DFT results

According to r2SCAN+rVV10, Na2LaAcTe4 (P2/m) has an energy above hull of 3 meV/atom, a cohesive energy of 4.19 eV/atom, a density of 5.43 g/cm³ and a formation energy with spin-orbit coupling of -1.639 eV/atom. According to r²SCAN, the (0001) surface of TiCuSn (P63mc) (ending in half a plane of Ti over Sn) has a work function of 3.47 eV. At the r²SCAN level, GeNa5P3 (P21/c, no. 14) shows an elastic constant (C46) of -0.8 GPa. At the PBEsol level, In3Sr2Zn (Cm, no. 8) (cell parameters taken from Sr2MgIn3) shows an electron-phonon coupling constant λ of 0.384 and an electrons' mean free path at 300 K of 6.514 nm. At the the Boltzmann equation for a metal (on r2SCAN's electron-phonon coupling, with PBEsol's spin-orbit correction) level, BaBiPt2Sn (P21/m, no. 11) shows a mean free path of electrons at 300 K in r2SCAN, with any correction for spin-orbit coupling of 4.8 nm, a phonon-limited resistivity at 300 K in r2SCAN, with any correction for spin-orbit coupling of 67.61 μΩ cm, a resistivity at 300 K of a square wire 8 nm wide in r2SCAN, with any correction for spin-orbit coupling of 65.7 μΩ cm, a Drude lifetime of the electrons at 300 K in r2SCAN, with any correction for spin-orbit coupling of 8.5 fs, a ratio of the highest to the lowest resistivity by direction of 2.99 and a phonon-limited resistivity at 300 K along the best direction of 46.81 μΩ cm. At the r2SCAN+rVV10 level, Cl8Na2SnTi (P2/m, no. 10) shows an electron mass (along b) of 0.30 m_e. According to r²SCAN, double perovskite Ba2YSbO6 (Fm-3m) has an electron Frohlich coupling of 2.19, an electron polaron binding of 125 meV, an electron polaron mass of 0.66 m_e, a hole Frohlich coupling of 4.76, a hole polaron binding of 283 meV and a hole polaron mass of 8.2 m_e. According to PBEsol, HgIn2Pt3 (P4/mmm, no. 123) has a volume of 17.4 Å³ per atom. According to r²SCAN, Pd2PtSc3 (P-3m1, no. 164) has a volume of 17.8 Å³ per atom. At the r²SCAN level, MgZr2Ni9 (P4/mmm) shows a colour CIELAB (L*) of 83, a colour CIELAB (a*) of 3, a colour CIELAB (b*) of 2 and a colour CIELAB (C*) of 3. At the r²SCAN level, Ba3Ag4In4 (Immm) shows an elastic constant (C11) of 45.5 GPa, an elastic constant (C12) of 24.9 GPa, an elastic constant (C13) of 35.1 GPa, an elastic constant (C22) of 63.4 GPa, an elastic constant (C23) of 40.4 GPa and an elastic constant (C33) of 60.3 GPa. According to r²SCAN, Cr2O9Sc4 (P-3c1, no. 165) has a volume of 11.0 Å³ per atom. According to r²SCAN, CuNbSe2 (P21/m, no. 11) has an electrons per atom (filled shells, Cu 3d) of 9.7, a band centre from the Fermi level (filled shells, Cu 3d) of -2.84 eV, an electrons per atom (filled shells, Nb 4d) of 4.2, a band centre from the Fermi level (filled shells, Nb 4d) of -2.65 eV, an electrons per atom (filled shells, Se 4p) of 4.5 and a band centre from the Fermi level (filled shells, Se 4p) of -3.98 eV. At the PBEsol level, alpha-BLiO2 shows a calculated least direct gap of 5.45 eV. Experimentally, it has an optical gap of 7.56 eV (vacuum-UV transmission cutoff). According to optB88-vdW, NiAs-type IrSn (P63/mmc) (+1.5% biaxial strain in the (11-20) plane, other dimensions held) (remark: without LO-TO splitting) has a highest zone-center phonon of 157 cm⁻¹. According to r2SCAN+U, FeNaO8Se2 (C2/m, no. 12) has a mean field temperature of 33 K, a Curie Weiss temperature of -31 K, a magnon bandwidth of 3.4 meV and a fastest magnon speed of 2.8 km/s. At the r²SCAN level, YPd2ZnGa2 (P-3m1) shows an interband ε2 (3 eV) of 6.3 and an interband ε2 (5 eV) of 6.6. According to PBEsol, SbScSe3 (P21/m, no. 11) has a hole mass (harmonic mean over directions) of 0.426 m_e, a shear modulus (Hill average) of 14.31 GPa, a Young's modulus (Hill average) of 36.53 GPa, a Poisson's ratio (Hill average) of 0.276 and a longitudinal speed of sound in a polycrystal of 3.025 km/s. According to HSE06, on the structure from r2SCAN+U, Be4CuO5 (P-4m2, no. 115) has an electronic permittivity of 3.45. At the r²SCAN level, L12 Al3Y shows a reflectance (450 nm) of 66 %, a reflectance (550 nm) of 62 %, a reflectance (633 nm) of 60 % and a reflectance (650 nm) of 60 %. According to r2SCAN+U, LuO6Pu2 (Immm, no. 71) has a calculated band gap with spin-orbit coupling of 0.00 eV. At the r²SCAN level, AlAsGa2P4 (Amm2, no. 38) shows a lowest optical phonon at the zone centre (negative if imaginary) of 65.22 cm⁻¹. At the HSE06 + spin-orbit coupling level, rhombohedral Br3CsGe (R3m, no. 160) shows a undoped Seebeck coefficient (a, 900 K) of 248 μV/K and a undoped Seebeck coefficient (c, 900 K) of 278 μV/K. According to DD-RSH-CAM, CaSnO3 (R-3) (+2% biaxial strain in the (0001) plane) has a calculated band gap of 5.99 eV. Measurements on unstrained CaSnO3 (R-3) find a band gap of 4.4 eV (powder, optical absorption). At the r2SCAN+U level, AgCl6LiPu (P-31c, no. 163) shows a mean Bader basin volume (Li) of 3.7 Å³, a mean Bader basin volume (Ag) of 19.7 Å³, a mean Bader basin volume (Pu) of 18.1 Å³ and a mean Bader basin volume (Cl) of 30.4 Å³. At the r²SCAN level, La3Y5O12 (P1) shows an electron Frohlich coupling of 2.16, an electron polaron binding of 153 meV, an electron polaron mass of 0.98 m_e, a hole Frohlich coupling of 6.11 and a mean longitudinal polar phonon of 69 meV. According to HSEsol, ordered In1.5Al0.5F3 (Immm, no. 71) has a calculated least direct gap of 3.87 eV, a density of 4.59 g/cm³ and an energy above competing phases of 128 meV/atom. According to HSE06, Ca2ZrO4 (P21/c) has a calculated least direct gap of 5.71 eV. According to r2SCAN and HSE06, CuO7P2Sr (P21/c, no. 14) has a static dielectric constant of 7.2. According to MS1, AlMo2Ti (F-43m, no. 216) has a volume of 15.5 Å³ per atom. At the TASK level, C8H6I4 (P-1) (remark: doubtful) shows an electron effective mass of 4.69 electron masses. At the r2SCAN+rVV10 with HSE06 band edges level, the rhombohedral Sb2Te3(0001)/cubic InP(111)B interface shows a valence offset (film less substrate) of -0.0583 eV and a conduction offset (film less substrate) of -1.23 eV.